Cs2LiIrBr6 in P-3m1; r2SCAN+rVV10; mean atomic volume 30.3 Å³/atom
CaPtGa6 in P4/mmm, #123; r2SCAN; DOS at EF with SOC 0.27 per eV per atom
Fe3Ru in P4/mmm; r2SCAN; mean Bader charge on iron atoms 0.18 e; mean Bader charge on ruthenium atoms -0.54 e
BaNb2O3(PO4)2 in R-3m, #166; HSE06; computed minimum vertical gap between the valence and conduction bands 3.51 eV [measured: band gap = 3.55 eV (powder, UV/Vis spectroscopy)]
2H-MoS2 in P63/mmc, #194, Co_Mo defect; r2SCAN+rVV10 with HSE06 band edges; unpaired-electron count n_unp at a net charge of 0 3; unpaired-electron count n_unp at a net charge of -2 5
Tl2Ca2O5 in Cmc21, #36; r2SCAN; m*_DOS (electrons) 0.36 m_e; NC (300 K) 5.4e+18 cm⁻³; energy offset of the second conduction band from the first 0.92 eV; hole mass 2.7 m_e; mdh* 5.2 m_e; hole effective density of states (Nv) at 300 K 3e+20 cm⁻³
BaMgSnS4 in Fdd2, #43; r2SCAN+rVV10; m*_DOS (electrons) 0.64 m_e; NC (300 K) 1.3e+19 cm⁻³; energy offset of the second conduction band from the first 0.04 eV; hole mass 1.7 m_e; mdh* 3.0 m_e; hole effective density of states (Nv) at 300 K 1.3e+20 cm⁻³
Sc2MgInN in P4/mmm, #123; r2SCAN; Sc-3d N(EF) per eV per Sc atom 0.20; In-5s N(EF) per eV per In atom 0.001; In-5p N(EF) per eV per In atom 0.046; N-2p N(EF) per eV per N atom 0.008
PbZrO3 in P21/m, #11, under 16 GPa pressure; PBEsol; computed electronic band gap 2.56 eV
MgTiRhIn in F-43m; DD-r2SCANH; computed electronic band gap 0.77 eV
InAl3N4 in Cm, (10-1) surface, ending in InAlN2 over N, from the bulk band edges; r2SCAN; surface ionization energy 5.03 eV
Ge3Sb4Te3 in R3m, #160; r2SCAN+rVV10; net spin moment 0.00 μB/atom